{"formula": "orthorhombic SrZr5O11", "sg": "No. 63", "xc": "r²SCAN, harmonic", "highest lattice vibrational frequency from the r2SCAN meta-GGA [cm-1]": 846, "lowest cell-doubling phonon frequency calculated with r²SCAN (doubled primitive cell, imaginary modes negative) [cm-1]": 27.8, "upper-to-lower edge frequency ratio of the lowest phonon band gap (r2SCAN, 1 if no gap)": 1}
{"formula": "Li2MgCrF6", "sg": "P1", "xc": "r²SCAN+U", "hull distance [meV atom⁻¹]": 55, "mass density [g/cc]": 3.20}
{"formula": "triclinic C10H11NO4S", "sg": "No. 2", "xc": "r²SCAN+rVV10", "hull distance [meV atom⁻¹]": 304, "energy of cohesion [eV per atom]": 4.75, "mass density [g/cc]": 1.51}
{"formula": "rhombohedral Mg2IrH7", "sg": "No. 166", "xc": "r²SCAN", "r2SCAN band gap before spin-orbit correction [eV]": 4.34}
{"formula": "orthorhombic Zr2CoGe", "sg": "No. 31", "xc": "r²SCAN", "density of states at the Fermi level [per eV per atom]": 0.86}
{"formula": "NbTe3I", "sg": "P-1", "xc": "r²SCAN+rVV10", "E_f [eV per atom]": -0.39}
{"formula": "fluorite-type strontium chloride", "xc": "GGA-PBEsol", "κ_l,avg (300 K) [W/(m·K)]": 2.810, "direction-averaged lattice contribution to the thermal conductivity at room temperature with every element isotopically pure [W/(m·K)]": 2.832, "experimental value": "thermal conductivity = 2.3 W/(m K) (300 K)"}
{"formula": "NdP5", "sg": "P21/m", "case": "(110) surface, ending in NdP over P, from the bulk band edges", "xc": "r²SCAN", "remark": "4f levels left out", "E_vac − E_CBM [eV]": 4.27}
{"formula": "orthorhombic Mn2Ni3Pt3", "sg": "No. 47", "xc": "r²SCAN", "logarithmic volume derivative of the magnetic moment": 0.62, "B [GPa]": 197}
{"formula": "tetragonal LaPtCuSn2", "sg": "No. 119", "xc": "r²SCAN", "minimum copper–tin bond distance d_min [Å]": 2.62, "minimum platinum–tin bond distance d_min [Å]": 2.62, "minimum lanthanum–tin bond distance d_min [Å]": 3.52}
{"formula": "orthorhombic Y2NiGaGe5", "sg": "No. 38", "xc": "r²SCAN", "Drude plasma frequency [eV]": 4.23, "Fermi velocity v_F (rms) [×10⁵ m/s]": 6.05, "electrical resistivity times electron MFP [×10⁻¹⁶ Ω m²]": 18.4, "min. plasma freq. [eV]": 1.91, "maximum Drude plasma frequency [eV]": 5.03, "resistivity–mean free path product along the best axis [×10⁻¹⁶ Ω m²]": 12.8}
{"formula": "trigonal Co7Ni2", "sg": "No. 162", "xc": "LDA", "remark": "doubtful: it includes the strain energy of another functional's geometry", "E_f [eV per atom]": 0.04}